When ZnIn2S4 ((III)a layered polytype, R3m) is measured, the density is 4.38 g/cm³. At the r2SCAN+rVV10 level, hexagonal ZIS (space group P6<sub>3</sub>mc, no. 186) shows a density of 4.42 g/cm³, an energy above competing phases of 79 meV/atom and a cohesive energy of 3.51 eV/atom.
At the r2SCAN+rVV10 level, Li<sub>3</sub>GaP<sub>2</sub> (lithium gallium phosphide) (space group P-4m2, no. 115) shows a magnetic moment of 0.00 μB per atom.
According to r2SCAN+rVV10, LuCuOTe (space group P4/nmm, no. 129) has a density of 8.98 g/cm³, an energy above competing phases of 58 meV/atom and a cohesive energy of 5.49 eV/atom.
At the DFT (LDA) level, a (001)-oriented FeSi-type AuBe surface (7.0 Å thick film) (remark: doubtful: it includes the strain energy of another functional's geometry) shows a surface energy of 1.50 J/m².
In the lab, MgS (Fm-3m) at ambient pressure shows a highest zone-centre phonon of 240 cm⁻¹ (infrared spectroscopy). According to PET-OMAD-S (machine-learned potential), rock salt magnesium sulfide (space group Fm-3m, no. 225) (10 GPa) (remark: without LO-TO splitting) has a highest zone-center phonon of 329 cm⁻¹.
According to DFT-r2SCAN, Na<sub>2</sub>Sr<sub>2</sub>PbO<sub>5</sub> (sodium strontium lead oxide) (space group P-1, no. 2) has a density of 5.54 g/cm³, an energy above competing phases of 29 meV/atom and a cohesive energy of 4.33 eV/atom.
When unstrained Li (Im-3m) is measured, the plasma energy is 6.4 eV (by fitting optical data) and the plasma energy is 6.4 eV (Drude fit to optical data). At the DFT-r2SCAN level, Li (space group Im-3m) (-0.75% biaxial strain in the (111) plane) shows a density of states within about 0.2 eV of the Fermi level of 0.437 states/eV per atom, a mean Fermi velocity of 9.302 10⁵ m/s, a Drude plasma energy (mean over directions) of 6.984 eV, a Drude plasma energy (in the basal plane) of 7.002 eV, a Drude plasma energy (along c) of 6.947 eV and a resistivity times mean free path, ρλ (mean over directions) of 9.602 10⁻¹⁶ Ω m².
At the DFT-PBEsol level, ordered AlP<sub>0.5</sub>Sb<sub>0.5</sub> (space group P3m1, no. 156) ((0001) in-plane biaxial strain of -1.5%) shows an electron effective mass of 0.17 electron masses.
In the lab, Rb2HgSnTe4 (I-42m) shows a volume of 35.31 Å³/atom (100 K, diffraction). At the r2SCAN+rVV10 level, tetragonal Rb2HgSnTe4 (space group I-42m) shows a volume of 35.8 Å³ per atom.
According to DFT-r2SCAN, CsAgF4 (space group I4/mcm) has a density of 4.24 g/cm³ and a cohesive energy of 3.08 eV/atom.
According to r2SCAN+rVV10, Cu<sub>2</sub>Mg<sub>7</sub>O<sub>10</sub> (copper magnesium oxide) (space group C2/m, no. 12) has a density of 4.21 g/cm³, an energy above competing phases of 34 meV/atom and a cohesive energy of 4.98 eV/atom.
According to DFT-r2SCAN, ordered BaW<sub>0.5</sub>Mo<sub>0.5</sub>O<sub>3</sub> (space group Fm-3m, no. 225) has a volume of 13.5 Å³ per atom.
According to r2SCAN+rVV10, Cs<sub>2</sub>Po (space group Fm-3m, no. 225) has a formation energy of -1.11 eV per atom.
At the PBEsol+DMFT at 600 K, paramagnetic level, La<sub>2</sub>NiGaO<sub>6</sub> (lanthanum nickel gallium oxide) (space group C2/m, no. 12) (double counting: following, kelvin: 600) shows a gap of the paramagnet by DMFT of 0.0 eV, a paramagnet's largest lasting local moment along one axis by DMFT of 1.0 μB and a largest instantaneous local moment along one axis by DMFT of 1.36 μB.
In the lab, ZnS (F-43m) at ambient pressure shows a highest zone-centre phonon of 277 cm⁻¹ (Raman scattering at room temperature). According to DFT-PBEsol, zinc blende ZnS (10 GPa) (remark: without LO-TO splitting) has a highest zone-center phonon of 329 cm⁻¹.
At the DFT-r2SCAN level, Rb2Na9LiO6 (space group Pm) shows a formation energy of -1.33 eV per atom.
In the lab, unstrained Li3Sb (β, Fm-3m) shows a band gap of 1.25 eV. At the PBEsol+D3 level, β-lithium antimonide ([110] axis strained uniaxially by -0.8%) shows a theoretical band gap of 0.67 eV.
According to DFT-HSE06, cubic antiperovskite Ba<sub>3</sub>BiN has a theoretical least direct gap of 0.51 eV.
According to r2SCAN+U, CoMnO<sub>2</sub>(OH)<sub>2</sub> (space group Fdd2, no. 43) has a volume of 7.8 Å³ per atom.
According to r2SCAN+U, tetragonal Ba3MnAsF5 (space group P4/nmm) has a formation energy of -3.40 eV per atom.
According to EAM (force field), the Pt-Cu-Ag compound Pt<sub>2</sub>CuAg (space group P4/mmm, no. 123) has a lowest optical phonon at the zone centre (negative if imaginary) of 110.1 cm⁻¹.
According to DFT-PBE, V2Fe7Al3 (space group I4/mmm) has a magnetic moment of 0.26 μB per atom.
According to DFT-HSE06, Mg(CN)<sub>2</sub> (space group P-43m, no. 215) has a theoretical least direct gap of 8.20 eV.
According to DFT-PBEsol, ordered In<sub>0.5</sub>Ga<sub>0.25</sub>Al<sub>0.25</sub>P (space group Cm, no. 8) ((001) in-plane biaxial strain of -3%) (remark: doubtful) has a static dielectric constant of 12.6.